Simulation summary

Crystal	Symmetry	System	Functional	Remark	Result	expt.
MgPt₂AlGa	Fmm2	-	BEEF-vdW	-	density of states within about 0.4 eV of the Fermi level 0.380 states/eV per atom	-
Ba₄AgSe₃	Pmmm	-	r2SCAN+rVV10	-	computed band gap 0.00 eV	-
50SiO₂·22GeO₂·22TiO₂·6BaO glass	-	-	r2SCAN+rVV10	a learned potential made the glass; this method failed its lab check; its conductivities tend to be low	Allen-Feldman thermal conductivity (600 K) 0.823 W/(m K)	-
MgAl₂O₄ (magnesium aluminum oxide)	Cmcm	-	DFT-r2SCAN	-	highest phonon frequency 873 cm-1; highest longitudinal phonon frequency at gamma 873 cm-1; mean phonon frequency 460 cm-1; Debye temperature of the mean phonon frequency 883 K; widest phonon gap 0 cm-1; zero point energy 85.6 meV/atom	MgAl2O4 (Fd-3m): Debye temperature = 862 K (300 K, from elastic constants, derived from measured elastic moduli at T)
LiSrBO₃	P2₁/c	-	DFT-PBE	-	energy of formation -2.65 eV per atom	-
CsRb₃TeSSe₄	Cm	-	DFT-r2SCAN	-	energy of formation -0.97 eV per atom	-
Cd₂HgMgSSe₃	Pm	-	DFT-PBEsol	-	hole mass (harmonic mean over directions) 0.193 m_e; shear modulus (Hill average) 14.86 GPa; Young's modulus (Hill average) 40.69 GPa; highest zone-centre vibration of the computed cell 319.2 cm⁻¹; energy of mixing from Cd3MgSSe3 and Hg3MgSSe3 in the Pm structure 3.033 meV/atom; Poisson's ratio (Hill average) 0.369	-
YPSe₄	P1̄	at 0.5 GPa	HSE06+D3	-	lowest optical phonon at the zone centre (negative if imaginary) 55.96 cm⁻¹	-
Cs₃Au₂Br	P4/mmm	(1 1 0) surface, 11.9 Å thick film	DFT (LDA)	doubtful: it includes the strain energy of another functional's geometry	surface energy 0.23 J/m²	-
GeTa(PO4)3	R3c	-	DFT-r2SCAN	-	nearest neighbours (P–O) 1.51 Å; nearest neighbours (Ge–O) 1.85 Å; nearest neighbours (Ta–O) 1.94 Å	-
CuTiO₃ (copper titanate)	P1̄	at T = 600 K	DFT-r2SCAN	-	frequency below which heat is carried (50%) 70 cm-1; frequency below which heat is carried (90%) 261 cm-1	-
MgGa₄Al	P6̄m2	-	DFT-r2SCAN	-	energy of formation 0.01 eV per atom	-
MoP(101̄0)/triclinic HfZrO₄(001) [baddeleyite (001)] interface	-	-	r2SCAN+rVV10 with HSE06 band edges	this method failed a lab check: a barrier's change between two metals on one substrate	electron barrier 1.97 eV; hole barrier 3.40 eV	-
SnC (tin carbide)	P6₃mc	-	optB88-vdW	-	volume 16.8 Å³ per atom	-
Hf2Pd2Cu2InGa	P-4m2	-	DFT-r2SCAN	-	field gradient Vzz (Ga) 0.79 ×10²¹ V/m²; field gradient's asymmetry (Ga) 0.00; quadrupole coupling size (Ga) 3.28 MHz; highest NQR line (Ga) 1.64 MHz	-
Cu₆GeMoS₈	P6₃mc	-	DFT-r2SCAN	-	gap slope with pressure -12.9 meV/GPa; computed gap slope with log volume 0.86 eV; hydrostatic bulk modulus 66.6 GPa	-
Bi₂O₂Se (bismuth oxyselenide)	I4/mmm	-	DFT-PBEsol	-	hole mass (harmonic mean over directions) 0.468 m_e	hole mass = 0.3 m_e (single crystal, transverse, ARPES)
TlVPS₅	C2/m	-	DFT-r2SCAN	-	magnetisation 0.059 T	-
Hf₂Sn₂PtS₁₀	P3̄m1	-	rVV10	-	volume 22.4 Å³ per atom	-
Fe₂PtCu	Cmmm	-	DFT-r2SCAN	-	absorption of a small sphere in water (400 to 700 nm) 16 μm²/μm³; absorption of a small sphere in water (700 to 1350 nm) 5.0 μm²/μm³	-
ThCo₉Si₂	I4₁/amd	-	DFT-r2SCAN	-	energy of formation -0.23 eV per atom	-
ordered OsAs₁.₅P₀.₅	Pm	-	DFT-r2SCAN	-	mean electron mass 0.82 electron masses	-
Si/Si₁₋ₓGeₓ (x = 0.875) heterojunction, (001) orientation, at the in-plane lattice constant of Si₀.₁₂₅Ge₀.₈₇₅	-	-	HSE06 + SOC	-	electron barrier from the first layer into the second 0.772 eV; hole barrier from the first layer into the second -0.461 eV; computed first layer's gap 0.548 eV; computed second layer's gap 0.859 eV	-
PbThCl6	R-3	-	r2SCAN+rVV10	-	volume 30.9 Å³ per atom	-